DFT results

Compound & Symmetry & Case & Functional & Remark & Result & observed \\
\hline
rhombohedral Ba₂La₂NiTe₂O₁₂ & No. 148 & - & r2SCAN+U and HSE06 & - & high-frequency relative permittivity 3.96; phonon contribution to the static permittivity 12.5; refractive index 1.99; n_max − n_min 0.076; reflectivity below the band gap 0.110; αe 30.8 Å³ per formula unit & - \\
orthorhombic HgTe & No. 62 & - & rVV10 & - & cell volume per atom 34.4 Å³/atom & HgTe (F-43m): volume = 34.01 Å³/atom (diffraction) \\
WP₂ (010) on top of SrZn₂As₂ (10-11) & - & - & r2SCAN+rVV10 & - & minimum distance across the interface d_min 2.34 Å; interface dipole potential step ΔV 1.33 eV & - \\
alpha-Al₂O₃ & - & substitutional nitrogen on the oxygen site (NO) & HSE06 & - & ZPL of the conduction-band-to-defect transition (initial charge state 0) 5.12 eV; relaxation energy for electron capture in charge state 0 1.62 eV; average phonon energy ⟨ħω⟩ for electron trapping at a defect of charge 0 82 meV; lower bound on the Huang–Rhys factor S for electron capture in charge state 0 19.8; classical nonradiative multiphonon (NMP) barrier for electron capture in charge state 0 1.90 eV; free-to-bound emission peak (radiative electron capture, initial q = 0) 3.51 eV & - \\
monoclinic BiNbO₄ & No. 15 & - & r2SCAN & - & single-crystal elastic constant C11 234 GPa; single-crystal elastic constant C12 71.5 GPa; single-crystal elastic constant C13 124 GPa; single-crystal elastic constant C22 194 GPa; single-crystal elastic constant C23 105 GPa; single-crystal elastic constant C33 264 GPa & - \\
tetragonal Ac₂ONI & No. 119 & - & HSE06 & - & theoretical energy band gap 2.03 eV & - \\
trigonal Ba₃O₂S & No. 164 & - & r2SCAN & - & ε(0) 43.9 & - \\
bilayer with LaOBr on top of MoSe₂ & - & - & HSE06 with r2SCAN's spin-orbit shift & - & theoretical energy gap of MoSe₂ 1.79 eV; theoretical energy gap of LaOBr 5.54 eV & - \\
InAlO3 & R3m & at 3 GPa & r2SCAN & - & lattice constant a 3.228 Å; c-axis length 17.86 Å; mass density 5.869 g/cc; average nearest-neighbour interatomic distance 1.926 Å; minimum distance from Al to its nearest neighbors 1.864 Å; distance from aluminum to the furthest atom in its first coordination sphere 1.880 Å & - \\
monoclinic CmI₂Cl & No. 12 & - & r2SCAN+rVV10 & - & m*h (∥ [101]) 0.67 m0; hole effective mass along b 2.6 m0; hole mass 3° off [10−1] 3.3 m0 & - \\
triclinic Rb₄Th₂(P₂Se₆)₃ & No. 2 & phosphorus vacancy (VP), site 2i at 0.22 0.09 0.85 & r2SCAN+rVV10 with HSE06 band edges & further charges may be stable & PL FWHM (300 K, electron capture, initial charge 0) 0.44 eV & - \\
BaPd2Au & R-3m & - & WC & doubtful: it includes the strain energy of another functional's geometry & E_form -0.47 eV/atom & - \\